compound  space group  case  theory  result  expt.
orthorhombic Hf4Zn3In  Pmmm  -  DFT-r2SCAN  absorption of a small sphere in water (400 to 700 nm) 17 μm²/μm³; absorption of a small sphere in water (700 to 1350 nm) 6.0 μm²/μm³  -
SrCaPtZn  Amm2  -  DFT-r2SCAN  width of hyperbolic range 0.00 eV; mean interband ε2 from 800 to 2500 nm 27  -
Sr2GeO4  P21/c  -  DFT-r2SCAN  strongest Raman line 780 cm-1; strongest Raman line percent of area 29; strongest Raman line efficiency 72 ×10⁻⁹ per cm per sr; total Raman efficiency 240 ×10⁻⁹ per cm per sr; mean electronic permittivity 3.22  -
orthorhombic La2SnS5  Pbam  H_{i} center  DD-RSH-CAM  transition level above valence band (+1/0) 0.64 eV; transition level below conduction band (+1/0) 0.00 eV  -
rhombohedral KClF6  R-3  +1.5% uniaxial strain parallel to [11-20]  HSE06+BSE  binding energy of the lowest direct exciton 2.800 eV; energy of the lowest bright exciton 2.518 eV  -
orthorhombic La3Ga2Al9  Immm  -  DFT-r2SCAN  electrons per atom (filled shells, Ga 4p) 2.1; band centre from the Fermi level (filled shells, Ga 4p) -3.57 eV; electrons per atom (filled shells, Al 3p) 2.0; band centre from the Fermi level (filled shells, Al 3p) -3.24 eV  -
patronite vanadium tetrasulfide  -  600 K  r²SCAN+rVV10  frequency below which heat is carried (50%) 60 cm-1; frequency below which heat is carried (90%) 138 cm-1  -
triclinic MgNb4VO12  P1  -  r²SCAN+U  elastic constant (C24) 3.1 GPa; elastic constant (C25) 0.9 GPa; elastic constant (C26) 0.2 GPa; elastic constant (C34) 1.8 GPa; elastic constant (C35) -2.4 GPa; elastic constant (C36) -0.4 GPa  -
C54 TiGe2  Fddd  -  DFT-PBEsol  volume 15.5 Å³ per atom  volume 15.97 Å³/atom (diffraction)
Si2Bi2Se  R-3m  -  r²SCAN+rVV10  energy of formation 0.18 eV per atom  -
C9H10Cl2CuN2  P-1  -  r²SCAN+rVV10  elastic constant (C44) 4.1 GPa; elastic constant (C55) 9.1 GPa; elastic constant (C66) 4.9 GPa; elastic constant (C14) -1.3 GPa; elastic constant (C15) 2.4 GPa; elastic constant (C16) 1.7 GPa  -
tetragonal CaTmIn6  P4/mmm  -  DFT-r2SCAN  volume 24.7 Å³ per atom  -